Computed values

crystalline AuNb on amorphous Al2O3 with 2 O/nm² between them
functional: r²SCAN with HSE06 band edges
remark: a learned potential made the glass; doubtful
hole injection barrier: 3.912 eV

TiSnSe3 (Pnma)
functional: r²SCAN+rVV10
principal component of the electric field gradient at the titanium site: -1.67 ×10²¹ V/m²
electric field gradient asymmetry η at the titanium nucleus: 0.43
magnitude of e²qQ/h at the Ti site: 10.0 MHz
maximum titanium nuclear quadrupole resonance (NQR) frequency: 2.10 MHz
principal component of the electric field gradient at the tin site: -10.0 ×10²¹ V/m²
electric field gradient asymmetry η at the tin nucleus: 0.50

Cs2VF6 (Immm)
functional: HSE06
calculated E_gap: 3.33 eV

Nb2SnC MAX phase
functional: r2SCAN
principal component of the electric field gradient at the niobium site: 2.01 ×10²¹ V/m²
electric field gradient asymmetry η at the niobium nucleus: 0.00
magnitude of e²qQ/h at the Nb site: 15.5 MHz
maximum niobium nuclear quadrupole resonance (NQR) frequency: 2.59 MHz
principal component of the electric field gradient at the tin site: -25.7 ×10²¹ V/m²
electric field gradient asymmetry η at the tin nucleus: 0.00

In2HfS3 (P21/m)
functional: r²SCAN+rVV10
occupation n_5s per In atom: 1.6
centroid of the occupied In 5s PDOS (EF = 0): -3.92 eV
occupation n_5p per In atom: 1.2
occupation n_5d per Hf atom: 2.6
occupation n_3p per S atom: 4.6
centroid of the occupied S 3p PDOS (EF = 0): -3.81 eV

CoNi2Cu2 (P-3m1)
functional: r2SCAN
450 nm reflectance: 61 %
550 nm reflectance: 65 %
633 nm reflectance: 68 %
650 nm reflectance: 69 %

SrPt3Si (C2/m)
functional: r2SCAN
average QTAIM atomic volume of Sr: 16.8 Å³
average QTAIM atomic volume of Pt: 22.0 Å³
average QTAIM atomic volume of Si: 9.2 Å³

Ti13Ir8Al9 (R3m)
functional: r2SCAN
DOS(EF) (with SOC): 0.06 per eV per atom
E_coh (SOC): 5.71 eV/atom

Ga2Se3 (P-3m1)
functional: r²SCAN+rVV10
energy barrier for interlayer sliding: 3.01 meV/Å^2

Rb2CdGeTe4 (I-42m)
functional: r²SCAN+rVV10
E_above_hull: 0.0 meV per atom
cohesive energy (E_coh): 2.87 eV/atom
D_calc: 5.17 g/cm³
E_form (SOC): -0.731 eV/atom

TlSrO2Br (P21/m)
functional: r²SCAN+rVV10
mh* (∥ b): 1.9 mₑ
hole effective mass mh* normal to the (001) plane: 5.6 mₑ
a-axis hole effective mass: 34 mₑ

LiBi2NbO6 (R3)
functional: HSE06
formation energy: -1.90 eV/atom

inverse perovskite Ca3SnO, tin-on-oxygen antisite
functional: r²SCAN with HSE06 band edges
N_unpaired (q = +1): 1

C6H3Cl2OTl (C2)
functional: r²SCAN+rVV10
first-neighbor distance r(H–C): 1.08 Å
first-neighbor distance r(C–O): 1.32 Å
nearest-neighbour C–C distance: 1.39 Å
first-neighbor distance r(C–Cl): 1.73 Å
first-neighbor distance r(Tl–O): 2.54 Å

NaTmS2 (R-3m)
functional: PBEsol
a-axis length: 3.910 Å
c-axis lattice parameter: 19.60 Å
D_calc: 4.918 g/cm³
mean nearest-neighbour distance: 2.741 Å
average distance between S and its 6 nearest neighbours: 2.789 Å
observed: a = 3.916, c = 19.767 Å (293 K, diffraction)

C7H13O8N (P1)
functional: r²SCAN+rVV10
single-crystal elastic constant C44: 13.8 GPa
single-crystal elastic constant C55: 5.6 GPa
single-crystal elastic constant C66: 20.3 GPa
single-crystal elastic constant C14: 5.0 GPa
single-crystal elastic constant C15: -1.0 GPa
single-crystal elastic constant C16: -11.3 GPa

CoSi2 (111) deposited on AlN (0001)A, fit 3
functional: r²SCAN+rVV10 with HSE06 band edges
remark: this method failed a lab check: a barrier's change between two metals on one substrate
electron injection barrier: 2.57 eV
hole injection barrier: 3.07 eV

BaTiP2 (Cmcm)
functional: OFR2
formation energy: -1.12 eV/atom

Cs2Pt(SeO3)2 (C2/m)
functional: r2SCAN
effective electron mass in the c direction: 0.53 mₑ
electron effective mass along b: 1.3 mₑ
me* (⊥ bc): 13 mₑ

FrFeSe2 (C2/c)
functional: r²SCAN+rVV10
E_above_hull: 0.0 meV per atom
D_calc: 5.48 g/cm³
E_form (SOC): -0.943 eV/atom

RbAlS2 (Ama2)
functional: r²SCAN0
calculated E_gap: 5.17 eV

YFeW2O8 (P-1)
functional: HSE06
calculated E_gap: 0.84 eV

alpha-TeO2 (P41212), Mn substituting for Te, 1 in 16
functional: HISS
calculated largest energy gap near the Fermi level: 3.045 eV
calculated HOMO-LUMO gap: 3.045 eV
total spin magnetic moment of the cell: 3 μ_B
maximum local spin moment: 2.580 μ_B
observed: undoped TeO2 (α, P41212): optical gap 3.75 eV

C2H4BrN3 (P21/c)
functional: r²SCAN+rVV10
hydrostatic pressure coefficient of the energy gap: 41.1 meV/GPa
calculated dE_g/d ln V: -0.60 eV
calculated dE_g^dir/d ln V: -0.64 eV
inverse volume compressibility: 14.6 GPa

Al8Mo11ReN24 (Amm2)
functional: PBEsol
atomic volume: 9.6 A^3/atom

RbMnCr2O8 (P-1)
functional: r²SCAN+U
average spin moment per Mn atom including induced moments: 4 μ_B

CaMg2ZnF8 (Cmmm), electrons
functional: r²SCAN + spin-orbit coupling
S at carrier concentration 1e+18 cm⁻³ and T = 600 K: -509 μV/K
S at carrier concentration 1e+19 cm⁻³ and T = 600 K: -313 μV/K
S at carrier concentration 1e+20 cm⁻³ and T = 600 K: -135 μV/K

3C-SiC, diffusion of the S_Si-V_Si complex, net charge 0, unpaired electrons: 2
functional: RPA+ on HSE06's orbitals
remark: HSE06's own value at that k-point differs by 0.31 eV from that with the cell's usual sampling, so the defect's levels disperse or its state differs; The program warned of lost_moment; this method missed its lab check
migration barrier in all three dimensions: 4.89 eV

SrPt2In (R-3m)
functional: r2SCAN
lightness in the CIE L*a*b* color space: 80
CIE a*: -1
CIELAB b* (+ yellow, − blue): 12
C*: 12

In4SiO8 (C2/m)
functional: r2SCAN
atomic volume: 13.0 A^3/atom

R-3m TlSbTe2(10-14) on F-43m GaSb(110)
functional: r²SCAN+rVV10
W_sep: 0.64 J/m2
shortest interfacial contact distance: 2.70 Å
interface dipole Δ: -0.30 eV

Fr3OI (P63/mmc)
functional: r²SCAN+rVV10 shifted to the HSE06 gap
long-wavelength refractive index: 1.92
high-frequency dielectric constant: 3.68
589 nm refractive index: 2.00
static electronic birefringence: 0.011
optical anisotropy Δn (589 nm): 0.027
direct absorption onset at α = 1 μm⁻¹: 2.68 eV